Task: estimate the r²SCAN result for ZnBe15O16 (space group R3m).
Answer: mass density 3.33 g/cm3, energy above the convex hull of competing phases 46 meV atom⁻¹ and energy of cohesion 6.10 eV atom⁻¹

Task: estimate the PET-OMat-S (machine-learned potential) result for ZnSc<sub>2</sub>O<sub>4</sub> (space group #160).
Answer: elastic tensor component C<sub>44</sub> 54.51 GPa, Poisson's ratio from the Hill-averaged bulk and shear moduli 0.326, aggregate compressional wave velocity V<sub>P</sub> 7.411 km/s, transverse wave speed c<sub>T</sub> in a polycrystalline solid 3.767 km/s and Debye characteristic temperature from elastic data 540.2 K

Task: estimate the DD-RSH-CAM with spin-orbit coupling result for orthorhombic ZnGeN2 (space group Pna21).
Answer: computed VBM–CBM gap 3.8 eV
As measured, ZnGeN2 (Pna21) has a band gap of 3.2 eV (powder, diffuse reflectance at room temperature).

Q: What does PBE+D3 give for filled skutterudite Fe<sub>4</sub>LaSb<sub>12</sub>?
A: The total magnetic moment per atom is 0.1 μB per atom.

Task: estimate the r2SCAN+rVV10 result for the (100) surface plane of cesium aluminum chloride (CsAlCl<sub>4</sub>) (space group #62) (11.6 Å slab).
Answer: VBM depth below vacuum 7.2 eV

Task: estimate the optB88-vdW result for B2 MgLa (space group #221).
Answer: formation energy from the elements -0.1 eV atom⁻¹
Experimentally, it has a formation enthalpy of -24.3 kJ/mol (β-brass type, 292 K).

Task: estimate the r²SCAN result for Al<sub>4</sub>Zn<sub>7</sub>Cu<sub>6</sub>Se<sub>16</sub> (space group #217).
Answer: mass density 5.16 g/cm3, energy above the convex hull of competing phases 55 meV atom⁻¹ and energy of cohesion 3.37 eV atom⁻¹

Task: estimate the r²SCAN result for LaF3 (space group Pnma).
Answer: volume per atom 14 Å³/atom
Experiment gives LaF3 (P-3c1) a volume of 13.74 Å³/atom (diffraction).

Task: estimate the TASK result for the (110) surface plane of AuGeP<sub>2</sub> (space group #122) (3.9 Å slab).
Answer: density of states within about 0.2 eV of the Fermi energy 0.606 states/eV per atom

Q: What does r2SCAN+U give for strontium iron niobate (Sr<sub>2</sub>FeNbO<sub>6</sub>) (space group #87)?
A: The energy above the ground-state hull is 0.0 meV atom⁻¹ and the mass density is 5.57 g/cm3.

Q: What does r2SCAN+D3(BJ) give for Re1 S7 Te1 W3 (space group No. 156) (remark: doubtful)?
A: The density of states within about 0.4 eV of the Fermi energy is 0.275 states/eV per atom, the spin polarisation of the electronic states near the Fermi level is 19.23 % and the largest local magnetic moment (spin contribution) is 0.446 Bohr magnetons.

Q: What does r2SCAN with the coupling to phonons give for Ti<sub>4</sub>N<sub>3</sub> (space group #12)?
A: The Sommerfeld coefficient γ (r2SCAN, SOC-corrected where applicable) is 11.53 mJ/(mol K²).